DFT-HSE06 run on Hg₃AsS₄Br (space group P6₃mc, hexagonal) finished: computed energy gap = 2.38 eV [measured: band gap = 2.43 eV (optical absorption)]
DFT-r2SCAN run on La2CuZn3 (space group Fmmm) finished: computed energy gap = 0.00 eV
DD-r2SCANH with spin-orbit coupling run on InPSe2S2 (space group C2/m) finished: computed energy gap = 2.09 eV
DFT-r2SCAN run on CaHf₂Pt₂ (space group I4/mmm, tetragonal) finished: computed energy gap = 0.00 eV
DFT-r2SCAN run on Cu₂Ag₃ (space group C2/m, monoclinic) finished: computed energy gap = 0.00 eV
SCAN run on zinc blende MnSe (space group F-43m, cubic) finished: computed energy gap = 0.57 eV [measured: MnSe (F-43m): band gap = 3.4 eV (film)]
DFT-HSE06 run on Cs₂CrO₄ (space group Pnma, orthorhombic) finished: computed energy gap = 4.66 eV
DFT-r2SCAN run on nickeline (NiAs) (space group P6₃/mmc, hexagonal) finished: computed energy gap = 0.00 eV [measured: band gap = 0 eV (niccolite, metallic, no gap)]
DFT-PBEsol run on MgZnSn2As4 (space group Fmm2) finished: computed energy gap = 0.00 eV
DFT-HSE06 run on Rb₂CrSe₃ (space group Cmcm, orthorhombic) finished: computed energy gap = 0.00 eV
HSE06+D3 run on Li₂HgGeTe₄ (space group I-42m, tetragonal) finished: computed energy gap = 1.29 eV
DFT-r2SCAN run on Cu₃Au₅ (space group P4/mmm, tetragonal) finished: computed energy gap = 0.00 eV
DFT-r2SCAN run on CsHf₃Bi₅ (space group P6/mmm, hexagonal) finished: computed energy gap = 0.00 eV
B1WC run on MgZnPbMnO₆ (space group R3, rhombohedral) finished: computed energy gap = 2.53 eV
PBEsol+DMFT run on Mn2NiPdAl4 (space group Pmmm), 2 + 2 superlattice finished: computed energy gap = 0.00 eV
r2SCANh run on o-MgB₁₂C₂ finished: computed energy gap = 2.95 eV